{"compound": "ordered Ge₀.₅Si₂.₅N₄", "space_group": "Pm, No. 6", "system": "-0.8% [100] uniaxial strain", "method": "HSE06@PBE", "calculated smallest direct gap [eV]": 5.627}
{"compound": "half-Heusler HfPtSn", "method": "r2SCAN meta-GGA", "volume [Å³ per atom]": 21, "observed": "volume = 20.94 Å³/atom (diffraction)"}
{"compound": "D022 hafnium trialuminide", "method": "r2SCAN meta-GGA", "plasma energy in r2SCAN [eV]": 5.01, "resistivity at 300 K of a square wire 8 nm wide in r2SCAN [μΩ cm]": 27.4, "phonon-limited resistivity at 77 K by Ziman's formula [μΩ cm]": 1.05, "rise of the phonon-limited resistivity with temperature at 300 K in r2SCAN [% per K]": 0.393, "Drude lifetime of the electrons at 300 K in r2SCAN [fs]": 20.6, "ratio of the highest to the lowest resistivity by direction in r2SCAN": 1.09}
{"compound": "rock-salt lithium chloride", "space_group": "Fm-3m, No. 225", "system": "P = 6 GPa", "method": "r2SCAN meta-GGA", "hole mass (harmonic mean over directions) [m_e]": 1.158}
{"compound": "Cr₃TiV₂O₁₂", "space_group": "P1, No. 1", "method": "r2SCAN+U", "largest atomic moment [μB]": 2.25, "magnetisation [T]": 0.52, "lead of parallel spins over the best other order [meV per magnetic atom]": 3}
{"compound": "LiUOsO₆", "space_group": "P-31c, No. 163", "method": "r2SCAN+U", "largest atomic moment [μB]": 1.22, "magnetisation [T]": 0.00, "lead of parallel spins over the best other order [meV per magnetic atom]": -16.9}
{"compound": "GaAlTeO₆", "space_group": "P312, No. 149", "method": "r2SCAN meta-GGA", "calculated least direct gap [eV]": 2.60}
{"compound": "fluorite-type LuH2", "space_group": "Fm-3m", "system": "+2.25% biaxial strain in the (001) plane", "method": "DFT (PBEsol)", "lowest optical phonon at the zone centre (negative if imaginary) [cm⁻¹]": 961.7, "resistivity from phonons at 300 K (in the basal plane) [μΩ cm]": 12.23, "resistivity from phonons at 300 K (along c) [μΩ cm]": 12.95, "electron-phonon coupling constant λ": 0.278, "electrons' mean free path at 300 K [nm]": 11.30, "observed": "unstrained LuH2 (cubic fluorite, Fm-3m): resistivity = 9.3 μΩ cm (295 K, four-probe resistivity)"}
{"compound": "zinc-blende boron nitride", "system": "+1% equibiaxial strain in (001), other strain components zero", "method": "non-SCC DFTB (tight binding)", "energy relative to the unstrained cell [meV/atom]": 2.750, "mean in-plane stress, positive in tension [GPa]": 6.778}
{"compound": "potassium metavanadate", "space_group": "R-3, No. 148", "method": "r2SCAN meta-GGA", "density [g/cm³]": 2.50, "energy above competing phases [meV/atom]": 27, "cohesive energy [eV/atom]": 5.32, "observed": "KVO3 (orthorhombic, Pbcm): density = 2.848 g/cm³ (calculated from measured cell, X-ray density)"}
{"compound": "La4NiC", "space_group": "Cmcm", "method": "r2SCAN meta-GGA", "calculated band gap [eV]": 0.0}
{"compound": "cadmium(II) chloride", "space_group": "R-3m, No. 166", "system": "ultrathin sheet, 1-layer-thick film", "method": "SevenNet-0+D3(BJ) (machine-learned potential)", "cleavage energy [J/m²]": 0.2}
{"compound": "lanthanum vanadite", "space_group": "Pnma, No. 62", "method": "r2SCAN+U", "volume [Å³ per atom]": 12, "observed": "volume = 12.11 Å³/atom (diffraction)"}
{"compound": "ZrTaAlC", "space_group": "P-3m1, No. 164", "method": "PET-OMAD-S (machine-learned potential)", "bulk modulus [GPa]": 144}
{"compound": "rubidium hexafluorobismuthate", "space_group": "P4₂/m, No. 84", "method": "r2SCAN meta-GGA", "static permittivity": 7}
{"compound": "KCuS", "space_group": "Pnma", "method": "r2SCAN meta-GGA", "net moment [μB per atom]": 0.0}
{"compound": "BaAgP3O9", "space_group": "P-6c2", "method": "r2SCAN+rVV10", "calculated band gap [eV]": 3.4}
{"compound": "sodium hafnate", "space_group": "C2/m, No. 12", "method": "r2SCAN meta-GGA", "density [g/cm³]": 6.17, "cohesive energy [eV/atom]": 5.69}
{"compound": "Rb₂ZrBr₂Cl₄", "space_group": "I4/m, No. 87", "method": "r2SCAN+rVV10", "density [g/cm³]": 3.46, "energy above competing phases [meV/atom]": 2, "cohesive energy [eV/atom]": 3.94}
{"compound": "aluminum", "space_group": "Fm-3m, No. 225", "method": "DFT-LDA", "volume [Å³ per atom]": 16, "observed": "volume = 16.41 Å³/atom (diffraction)"}
{"compound": "LiHCl₂", "space_group": "Pmn2₁, No. 31", "method": "r2SCAN meta-GGA", "net moment [μB per atom]": 0.0}
{"compound": "ScAgSe₂", "space_group": "P-3m1, No. 164", "system": "(0001) plane strained biaxially by -0.75%", "method": "DFT (PBEsol)", "strain normal to the (0001) plane [%]": 0.694}
{"compound": "sinoite (disilicon dinitride oxide)", "method": "HSE06 hybrid DFT", "calculated least direct gap [eV]": 6.61}
{"compound": "MgBeSiO₄", "space_group": "I-4, No. 82", "method": "r2SCAN meta-GGA", "density [g/cm³]": 2.92, "energy above competing phases [meV/atom]": 54, "cohesive energy [eV/atom]": 6.07}